Formula  Symmetry  System  Theory  Remark  Result  observed
NaLiCrO4  I-4  -  DD-RSH-CAM  -  calculated smallest valence-to-conduction band gap at the same k-point 7.506 eV  -
NbIr  Cmmm  -  DFT-PBEsol  -  volume per atom 16 Å3/atom  NbIr (P4/mmm): volume 15.67 Å³/atom (diffraction)
Ba2CoAl  R3m  in the unit cell of Ba2CoGa  DFT-r2SCAN  -  lowest zone-center optical phonon frequency (negative if imaginary) 36.41 1/cm  -
Mg2Hg2Se3Te  R3m  -1% biaxial strain in the (11-20) plane  MACE-MPA-0 (machine-learned potential)  -  total energy per atom referenced to zero strain 1.265 meV atom⁻¹; mean in-plane stress (negative in compression) -0.658 GPa  -
Nd2Mn3Sb4S12  P-1  -  DFT-r2SCAN  4f moments left out  magnetization M 0.0 μB/atom  -
RuNiPtAl  F-43m  -  SOGGA  without LO-TO splitting  top zone-centre optical mode 282 1/cm  -
Hf2ZrGa3  Cmmm  +1.5% biaxial strain in the (001) plane  MACE-MPA-0 (machine-learned potential)  -  lowest zone-center optical phonon frequency (negative if imaginary) 76.39 1/cm  -
MnZr(BO3)2  R-3  at 300 K  r²SCAN+U  -  median heat-carrier MFP 22 nm; median speed of heat-carrying phonons 3.4 km/s; median lifetime of heat-carrying phonons 5.5 ps  -
CaW2Al4  I4/mmm  -  DFT-r2SCAN  -  magnetization M 0.0 μB/atom  -
tetragonal SrWO4(101)/rhombohedral InSe(0001) heterojunction  -  -  r²SCAN+rVV10 with HSE06 band edges  -  VBM of SrWO4 relative to InSe -1.18 eV; CBM of SrWO4 relative to InSe 3.64 eV  -
Zn0.375Mg0.625GeP2  I-42d  random alloy  DFT-r2SCAN  -  ⟨dNN(Zn–P)⟩ 2.40 angstrom; ⟨dNN(Mg–P)⟩ 2.51 angstrom  -
C3H4N4  P-1  -  r²SCAN+rVV10  -  mean phonon frequency ⟨ω⟩ for C atoms 880 1/cm; mean phonon frequency ⟨ω⟩ for H atoms 1695 1/cm; mean phonon frequency ⟨ω⟩ for N atoms 681 1/cm  -
RbIn3Cr2O8(OH)6  R-3m  CB electrons  r²SCAN+SOC  The electrons are so heavy that they may hop rather than move in bands, which the calculation assumes  thermoelectric power at 300 K and a carrier density of 1e+18 cm⁻³ -773 μV K⁻¹; thermoelectric power at 300 K and a carrier density of 1e+19 cm⁻³ -575 μV K⁻¹; thermoelectric power at 300 K and a carrier density of 1e+20 cm⁻³ -376 μV K⁻¹; thermoelectric power at 300 K and a carrier density of 1e+21 cm⁻³ -177 μV K⁻¹  -
ordered Sr0.75Ca0.25I0.5Br1.5  C2/m  -  r²SCAN+rVV10  -  energy above the ground-state hull 70 meV atom⁻¹; cohesive energy (E_coh) 3.87 eV atom⁻¹; crystal density 3.73 g/cm3; formation energy per atom including spin-orbit coupling -2.210 eV atom⁻¹  -
FePtSb4  P2/m  -  DFT-r2SCAN  -  Fe 3d partial density of states at the Fermi level per eV per Fe atom 0.43; Pt 5d partial density of states at the Fermi level per eV per Pt atom 0.070; Sb 5s partial density of states at the Fermi level per eV per Sb atom 0.010; Sb 5p partial density of states at the Fermi level per eV per Sb atom 0.19  -
Ta2Ru3Ge2  R3m  -  DFT-r2SCAN  -  calculated lowest direct bandgap including spin-orbit interaction 1.23 eV  -